Simulation summary

* LiAuO2 in C2/m: r²SCAN ΔE_f -0.57 eV/atom
* NaZnP in #194: r²SCAN average volume per atom 19.9 Å³/atom
* wurtzite ZnS in #186: HSEsol computed energy gap 3.15 eV [experiment: band gap = 3.91 eV (2H, 2 K, gap at Gamma)]
* Y₂Sc₃Pt₂ in #15: r²SCAN average volume per atom 23.8 Å³/atom
* Sb₄SeTe₅ in #12, freestanding sheet, N = 2 layers: DFT-LDA cleavage energy 0.36 J/m2
* MgAl₂O₄ spinel in #227, external pressure of 4.5 GPa: HSE06@PBE computed E_g^dir 7.310 eV
* BiCdSe₂Br in #62: r2SCAN+rVV10 magnetization M 0.00 μB per atom
* CsCl-type CsI: r²SCAN K_0 12 GPa [experiment: bulk modulus = 12.6 GPa (CsCl type, 286 K, adiabatic, from single-crystal constants, ultrasonic pulse)]
* NaCl-type InTe, external pressure of 3 GPa: GGA-PBEsol K_0 64 GPa [experiment: InTe (6-coordinate, Fm-3m) at ambient pressure: bulk modulus = 69.7 GPa]
* FeI₂, freestanding sheet: r²SCAN electronic DOS in a window of about ±0.2 eV centered on the Fermi energy 0.893 states/eV per atom, electron spin polarization in an energy window around E_F -100 %, highest spin moment of any atom 3.505 μ_B
* Ba₂ZnMoO₆ in #164: HSE average volume per atom 14.9 Å³/atom
* Ba₂ZnF₆ in #64: GGA-PBEsol density ρ 5.65 g/cc
* Mg₄AlSb in #166, neutral antimony monovacancy, pure-element reservoirs, 24-atom supercell: PBE+D3 (remark: doubtful: it includes the strain energy of another functional's geometry) formation energy E_f 2.45 eV
* Sr₂Lu₆O₁₁ in #63: HSE computed smallest direct band-gap energy E_g,dir 3.51 eV, density ρ 8.79 g/cc, E_hull (compound itself excluded from the hull) 118 meV/atom
* LiBeAs in #129: GGA-PBEsol (remark: doubtful) wavenumber of the lowest-lying optical phonon at the Brillouin zone centre (negative if imaginary) 113.3 cm^-1, c-axis coefficient of thermal expansion (CTE) at room temperature 22.32 ×10⁻⁶ K⁻¹
* rock salt SrS, +1% [001] uniaxial strain: optB86b-vdW hole eff. mass (directional harmonic avg.) 0.523 mₑ, energy relative to the unstrained structure 0.912 meV/atom, uniaxial stress (+ tensile, − compressive) 1.133 GPa
* zinc-blende InP in F-43m, +1% uniaxial strain along [111]: GGA-PBEsol wavenumber of the lowest-lying optical phonon at the Brillouin zone centre (negative if imaginary) 292.4 cm^-1
* Sb₂O₃ in #62: the Bethe-Salpeter equation (on r2SCAN's bands) S_1 exciton binding energy (BSE) 0.400 eV, splitting between the lowest singlet and the lowest bright exciton 39 meV
* MgTiF₆ in #148: r2SCAN with independent particles and HSE06's gap ε_∞ (IPA) 2.25, Abbe number (ν_d) 49.2, spread of the absorption onset energy E_onset between polarisations 0.00 eV, absorption coefficient at 589 nm 0.00 per μm
* CdZn3O4 in Cm: PET-OMAD-S (machine-learned potential) K_0 129 GPa
* ZnO in F-43m: GGA-PBE computed energy gap 0.66 eV [experiment: band gap = 3.27 eV (zinc blende)]
* alpha-B in #166: r²SCAN density ρ 2.48 g/cc, E_hull (compound itself excluded from the hull) 0 meV/atom, energy of cohesion 6.19 eV/atom [experiment: B (phase not stated): density = 2.3 g/cm³ (293 K), cohesive energy = 562.7 kJ/mol (enthalpy of atomisation)]
* Na in Im-3m, at 8 GPa: GGA-PBEsol bulk resistivity at room temperature 1.3 micro-ohm cm [experiment: Na (bcc, Im-3m) at ambient pressure: resistivity = 4.76 μΩ cm]
* PaCo₃B₂ in #191: GGA-PBE average volume per atom 11.0 Å³/atom
* RbAlF₄ in #123: r2SCAN+rVV10 average volume per atom 13.8 Å³/atom [experiment: volume = 14.07 Å³/atom (diffraction)]
* EuPt3In2 in P6/mmm: GGA-PBE magnetization M 1.15 μB per atom
* Rb₂PbCl₆ in #225: GGA-PBEsol average volume per atom 29.3 Å³/atom [experiment: volume = 29.63 Å³/atom (diffraction)]
* Ca2AuBi in P21/m: GGA-PBE average volume per atom 29.1 Å³/atom
* AlBP2 in R3m: PET-MAD-S 1.6 (machine-learned potential) wavenumber of the lowest-lying optical phonon at the Brillouin zone centre (negative if imaginary) 143.4 cm^-1
* Ni₂ZnGa in #225: r²SCAN average volume per atom 11.7 Å³/atom
* ZnSiN₂ in #156, under biaxial strain of +1% in the (0001) plane: GGA-PBEsol unit-cell parameter a 3.071 Å, c-axis length 5.182 Å, density ρ 4.766 g/cc, mean nearest-neighbour (NN) spacing 1.786 Å, shortest center-to-vertex distance in the Zn coordination polyhedron 1.943 Å, longest Zn–neighbour distance in the first coordination sphere 2.085 Å
* Ra₂AuHg in #225: anisotropic Eliashberg theory in PBEsol T_c obtained by solving the anisotropic Eliashberg equations 1.7 K